BGO (Bi4Ge3O12): theory against experiment

Static dielectric constant: calculated: DFT-PBEsol 16.6; revPBE 16.1; PBE+D3 17; hybrid DFT (HSE06) 14.1; DFT-PBE 16.5; B3LYP 14.1; r2SCAN+rVV10 15.7; r2SCANh 14.7; DFT (r2SCAN) 15.5; DFT (LDA) 16.2; r2SCAN+D3 15.6; r2SCAN+D4 15.6; PBE0 14.1; HSEsol 14.4 | experiment: 16 (cubic, single crystal, unclamped); 16.4 (eulytite, single crystal, 298 K); 16.3
C11: calculated: rVV10 118 GPa; DFT-PBE 100 GPa; PBE0 109 GPa; DFT-PBEsol 117 GPa; r2SCAN0 123 GPa; r2SCAN+D3 128 GPa; DFT (r2SCAN) 120 GPa; LAK 122 GPa; HSEsol 124 GPa; HSE06+D3 130 GPa; revPBE+D3 117 GPa; DFT (LDA) 133 GPa; hybrid DFT (HSE06) 109 GPa; BLYP 90 GPa | experiment: 115.8 GPa (single crystal, 298 K)
Density: calculated: hybrid DFT (HSE06) 6.94 g/cm³; DFT (r2SCAN) 7.06 g/cm³; r2SCANh 7.09 g/cm³; r2SCAN+rVV10 7.22 g/cm³; DFT-PBEsol 7.15 g/cm³ | experiment: 7.13 g/cm³ (cubic); 7.12 g/cm³; 7.1 g/cm³ (single crystal)
Lattice constant a: calculated: SCAN 10.51 Å; r2SCAN0 10.51 Å; r2SCAN+D3 10.48 Å; hybrid DFT (HSE06) 10.6 Å; MS2 10.51 Å; DFT-PBEsol 10.5 Å; revPBE+D3 10.55 Å; DFT-PBE 10.7 Å; DFT (LDA) 10.36 Å; PBE0 10.6 Å; HSEsol 10.46 Å; B3LYP 10.75 Å; BEEF-vdW 10.76 Å; r2SCAN+D4 10.49 Å | experiment: 10.527 Å (eulytite type); 10.52 Å
Highest zone-center phonon (calculated without LO-TO splitting): calculated: r2SCANh 833 cm⁻¹; DFT (r2SCAN) 814 cm⁻¹ | experiment: 816 cm⁻¹ (cubic eulytite, single crystal, 300 K, polarized Raman)
Heat capacity at 300 K: calculated: DFT (r2SCAN) 372.4 J/(K mol Bi4Ge3O12) | experiment: 374 J/(mol K) (heat capacity, eulytine, single crystal, 300 K)
Band gap: calculated: DFT (r2SCAN) 4.18 eV; GW (G₀W₀@r2SCAN) 5.63 eV; mBJ, on the r2SCAN structure 4.95 eV; DFT (LDA) 3.63 eV; revPBE 3.50 eV; DFT-PBE 3.51 eV; HISS, on the r2SCAN structure 5.61 eV; vdW-DF2 3.26 eV; r2SCAN+rVV10, corrected for spin-orbit coupling 3.70 eV; PBE0 5.71 eV; PBE+D3 3.58 eV; an optimally tuned hybrid with spin-orbit coupling 5.13 eV; DFT-PBEsol 3.56 eV; RPBE 3.49 eV | experiment: 4.1 eV (eulytite, 298 K, approximate value)
Lattice thermal conductivity at 300 K: calculated: Boltzmann equation in r2SCAN 1.93 W/(m K); Boltzmann equation in the hybrid HSE06, by the Boltzmann equation in HSE06 2.16 W/(m K) | experiment: 2.59 W/(m K) (thermal conductivity, eulytine, single crystal, 300 K)
Volume: calculated: DFT (LDA) 14.63 Å³/atom; vdW-DF-cx 15.18 Å³/atom; hybrid DFT (HSE06) 15.7 Å³/atom; DFT (r2SCAN) 15.42 Å³/atom; revPBE+D3 15.43 Å³/atom; PBE0 15.68 Å³/atom; DFT-PBE 16.13 Å³/atom; revPBE 16.82 Å³/atom; DFT-PBEsol 15.23 Å³/atom; MS2 15.27 Å³/atom; B3LYP 16.35 Å³/atom; revTPSS 15.48 Å³/atom; HSE06+D3 14.98 Å³/atom; r2SCAN+D3 15.16 Å³/atom | experiment: 15.34 Å³/atom (diffraction)
Electronic dielectric constant: calculated: DFT (LDA) 4.7; r2SCAN+D3 4.24; DFT-PBE 4.53; BLYP 4.41; hybrid DFT (HSE06) 3.87; DFT (r2SCAN) 4.2; r2SCAN shifted to the HSE06 gap+SOC 4.18; r2SCAN0 3.74; DFT-PBEsol 4.68; revPBE 4.4; r2SCAN with independent particles and HSE06's gap, on the r2SCAN structure 4.05; PBE0 3.86; r2SCAN, on the r2SCAN+rVV10 structure 4.26; r2SCAN shifted to the HSE06 gap 4.05 | experiment: 4.335 (cubic eulytite, single crystal, 300 K, IR reflectivity); 4.33 (at room temperature, by infrared reflectivity, on a single crystal)